{"compound": "Pd2CuSn", "space_group": "P4/mmm", "method": "DFT (PBEsol)", "electronic DOS in a window of about ±0.2 eV centered on the Fermi energy [states/eV per atom]": 0.380, "⟨vF⟩ [10⁵ m/s]": 6.982, "Hill-averaged shear modulus GH [GPa]": 54.07, "VRH Young's modulus [GPa]": 146.4, "elastic modulus C11 [GPa]": 214.5, "elastic modulus C12 [GPa]": 137.9}
{"compound": "CuSbV", "space_group": "P4/nmm, No. 129", "method": "r2SCAN meta-GGA", "resistivity × MFP, worst axis [×10⁻¹⁶ Ω m²]": 34.5}
{"compound": "AsBi₂La₄N₂", "space_group": "C2/m, No. 12", "system": "(010) slab, 4.2 Å thick film", "method": "HSE06 hybrid DFT", "work function φ [eV]": 2.6}
{"compound": "monoclinic yttria", "system": "+3.38% shear deformation between [100] and [010]", "lab value": "unstrained Y2O3 (Ia-3): optical gap = 5.61 eV (polycrystal, Tauc analysis of the UV absorption edge)", "method": "HSE06 hybrid DFT", "calculated lowest direct bandgap [eV]": 5.819}
{"compound": "CdCu₂S₃SiTe", "space_group": "Cm, No. 8", "method": "r2SCANh", "atomic volume [Å³/atom]": 21}
{"compound": "MnP-type iridium monosilicide", "space_group": "Pnma, No. 62", "method": "DFT (PBEsol)", "bulk modulus B0 [GPa]": 233}
{"compound": "AgCuIn₂", "space_group": "P-6m2, No. 187", "method": "HSE06 hybrid DFT", "electronic DOS in a window of about ±0.2 eV centered on the Fermi energy [states/eV per atom]": 0.265}
{"compound": "Te₄V₂Zn", "space_group": "I4₁/amd, No. 141", "method": "r2SCAN+rVV10", "magnitude of CQ(V) [MHz]": 6.31, "frequency of the uppermost V NQR line [MHz]": 1.26, "principal EFG component Vzz at the Te site [×10²¹ V/m²]": -8.99, "quadrupole asymmetry parameter for tellurium": 0.89}
{"compound": "C₂O₆RbSm", "space_group": "C2/c, No. 15", "method": "r2SCAN shifted to the HSE06 gap", "n∞": 1.64, "electronic dielectric constant": 2.70, "index of refraction at 589 nm": 1.66, "long-wavelength birefringence": 0.113, "birefringence at 589 nm": 0.118, "Abbe no.": 60}
{"compound": "Ir₄PdTa₅", "space_group": "P4/mmm, No. 123", "method": "r2SCAN meta-GGA", "principal EFG component Vzz at the Pd site [×10²¹ V/m²]": -4.37, "quadrupole asymmetry parameter for palladium": 0.00, "magnitude of CQ(Pd) [MHz]": 69.8, "frequency of the uppermost Pd NQR line [MHz]": 20.9}
{"compound": "BaO₆SnTe", "space_group": "P-6c2, No. 188", "method": "vdW-DF2", "lowest zone-center optical phonon frequency (negative if imaginary) [cm⁻¹]": 48.85}
{"compound": "CdPdSr", "space_group": "P-6m2, No. 187", "method": "DFT (PBEsol)", "lowest zone-center optical phonon frequency (negative if imaginary) [cm⁻¹]": 66.85}